When Hf4TaTi (No. 38) is calculated with DFT (PBEsol), the formation energy is 0.1 eV/atom.
When Ag2CuLa8 (No. 12) is calculated with DFT (r2SCAN), the permittivity at 633 nm (ε1) is -14 and the permittivity at 633 nm (ε2) is 22.
We ran HSE06 + SOC on positive charge carriers (holes) in cubic spinel cadmium indate and found that its highest power factor over relaxation time (300 K) is 34 ×10¹⁰ W/(m K² s), its highest power factor over relaxation time (600 K) is 42 ×10¹⁰ W/(m K² s) and its highest power factor over relaxation time (900 K) is 51 ×10¹⁰ W/(m K² s).
When CaFe2Si2N (I4/mmm) is calculated with DFT (PBEsol) (remark: without LO-TO splitting), the highest zone-center phonon frequency is 960 cm-1.
When PdS3Se2Y6 (No. 12) is calculated with DFT (r2SCAN), the absorption of a small sphere in water (400 to 700 nm) is 36 μm²/μm³ and the absorption of a small sphere in water (700 to 1350 nm) is 8.0 μm²/μm³.
We ran HSE06 + SOC on positive charge carriers (holes) in Mg2P2Se6 (No. 148) and found that its highest power factor over relaxation time (300 K) is 15 ×10¹⁰ W/(m K² s), its highest power factor over relaxation time (600 K) is 25 ×10¹⁰ W/(m K² s) and its highest power factor over relaxation time (900 K) is 31 ×10¹⁰ W/(m K² s).
When C13H15CuN3O5 (Pc) is calculated with r2SCAN+rVV10, the energy above hull is 196 meV/atom, the cohesive energy is 4.87 eV/atom and the density is 1.70 g/cm³.
When MgMn2Hg2Te5 (Imm2) is calculated with hybrid DFT (HSE06) (remark: not the ground state), the largest spin moment on one atom is 4.664 μB.
We ran DFT (r2SCAN) on sodium chloride (NaCl) and found that its mean on site force constant (Na) is 36 N/m and its mean on site force constant (Cl) is 45 N/m.
We ran DFT (r2SCAN) on Cu3Se8V4 (No. 8) and found that its net magnetic moment is 0.5 μB/atom.
We ran r2SCAN+rVV10 on a-IWO (In:W = 91:9) (remark: a learned potential made the glass) and found that its density is 7.010 g/cm³, its Young's modulus is 105.482 GPa, its mean coordination of the cations is 5.661, its mean bond length is 2.131 Å and its formation energy is -1.848 eV/atom.
We ran DFT (r2SCAN) on Hf2PtTi (No. 123) and found that its net magnetic moment is 0.0 μB/atom.
When Ba2BrInO3 (No. 129) is calculated with r2SCAN shifted to the HSE06 gap, the onset of direct absorption at 1 per μm is 3.85 eV, the calculated onset above band gap is 0.59 eV, the onset of direct absorption at 10 per μm is 4.54 eV, the direct absorption at 589 nm is 0.00 per μm and the efficiency of an ideal solar cell 0.5 μm thick by direct absorption is 0.1 %.
We ran MACE-MPA-0 (machine-learned potential) on Ba2Au2AsSb (P-6m2) and found that its formation energy is -0.9 eV/atom.
We ran DFT (r2SCAN) on Ag3PtY2 (No. 25) and found that its elastic constant (C11) is 86.0 GPa, its elastic constant (C12) is 45.0 GPa, its elastic constant (C13) is 45.5 GPa, its elastic constant (C22) is 128 GPa, its elastic constant (C23) is 106 GPa and its elastic constant (C33) is 130 GPa.
We ran DFT (LDA) on Fe3Si (Fm-3m) and found that its net magnetic moment is 1.0 μB/atom. When it is measured, the saturation moment per atom is 1.2 μB (saturation magnetization).
We ran r2SCAN+rVV10 shifted to the HSE06 gap on Br6Cs2K3Rb (No. 12) and found that its onset of direct absorption at 1 per μm is 5.57 eV, its calculated onset above band gap is 0.02 eV, its onset of direct absorption at 10 per μm is 6.38 eV, its direct absorption at 589 nm is 0.00 per μm and its efficiency of an ideal solar cell 0.5 μm thick by direct absorption is 0.0 %.
When Co4Ge2Si2Zr3 (No. 71) is calculated with DFT (PBEsol), the calculated band gap is 0.0 eV.
When BaMn3O38Ti18 (No. 2) is calculated with r2SCAN+U, the other spins edge below the valence band top is 1.95 eV and the other spins edge above the conduction band bottom is 0.11 eV.
We ran DFT (LDA) on zircon-type LuPO4 (I41/amd) and found that its bulk modulus is 176 GPa. In experiments on it, the bulk modulus is 169.3 GPa (Hill average of elastic constants measured by Brillouin scattering).
We ran r2SCAN+rVV10 on C15H13BrN2O (No. 4) and found that its mean electron effective mass is 7.60 m_e.
We ran r2SCAN + SOC on BaMgS2 (No. 63) and found that its valence spin splitting is 0.00 meV, its valence spin splitting coefficient α is 0.00 eV Å, its conduction spin splitting is 0.00 meV and its conduction spin splitting coefficient α is 0.00 eV Å.
When PuPd3C (Pm-3m) is calculated with PET-OMat-S (machine-learned potential), the lowest optical phonon at the zone centre (negative if imaginary) is -72.00 cm⁻¹.
When AgAu2La2 (No. 127) is calculated with DFT (r2SCAN), the volume is 26 Å³/atom.
When orthoferrite EuFeO3 (No. 62) is calculated with r2SCAN+U, the energy above hull is 0.0 meV/atom and the density is 7.31 g/cm³. In the lab, it shows a density of 7.333 g/cm³ (perovskite, from unit-cell volume).
We ran r2SCAN+rVV10 with HSE06 band edges on Sr2ZnSbP (P21/m) and found that its p type limit above valence band is -0.17 eV and its n type limit below conduction band is -0.23 eV.
When electrons in TaNb3V4O20 (Pm) is calculated with HSE06 + SOC, the highest power factor over relaxation time (300 K) is 6.5 ×10¹⁰ W/(m K² s), the highest power factor over relaxation time (600 K) is 17 ×10¹⁰ W/(m K² s) and the highest power factor over relaxation time (900 K) is 25 ×10¹⁰ W/(m K² s).
When AlCRu2Y (No. 63) is calculated with DFT (r2SCAN), the states at the Fermi level per eV per atom of its element (Y 4d) is 0.66, the states at the Fermi level per eV per atom of its element (Ru 4d) is 1.22, the states at the Fermi level per eV per atom of its element (Al 3p) is 0.41 and the states at the Fermi level per eV per atom of its element (C 2p) is 0.25.
We ran r2SCAN + SOC on tetraarsenic triselenide (As4Se3) (No. 166) (remark: The undoped crystal's own electrons and holes change the coefficient by 10 μV/K or more up to 10¹⁹ per cm³ at 300 K, up to 10²⁰ at 600 K and up to 10²⁰ at 900 K, and the second set's often at heavier doping and lower temperature too. Those values, of which some even have their sign reversed, hang on the gap, and on giving electrons and holes the same relaxation time. r2SCAN usually makes a gap too narrow. HSE06 gives these bands a gap of 0.14 eV) and found that its undoped Seebeck coefficient with scattering by density of states (300 K) is 109 μV/K, its undoped Seebeck coefficient with scattering by density of states (600 K) is 66 μV/K and its undoped Seebeck coefficient with scattering by density of states (900 K) is 51 μV/K.
When a (001) slab of CsOS2V2 (No. 123) (outermost layer half a plane of Cs, subsurface S) is calculated with DFT (r2SCAN) (remark: The work function lies outside the usual range, so it may be wrong), the tensile surface stress averaged over directions is 0.1 N/m.
When BaLaMnNbO6 (No. 1) is calculated with r2SCAN+U, the rms displacement at 298 K (O, a) is 0.094 Å, the rms displacement at 298 K (O, b) is 0.096 Å and the rms displacement at 298 K (O, c) is 0.096 Å.
We ran DFT (r2SCAN) on CoRhSi2Zr (No. 119) (remark: metallic, and in good metals electrons carry most of the heat) and found that its bulk over shear modulus is 1.67, its longitudinal sound speed is 6.71 km/s, its transverse sound speed is 3.87 km/s, its mean sound speed is 4.30 km/s, its Debye temperature is 526 K and its minimum lattice thermal conductivity is 1.4 W/(m K).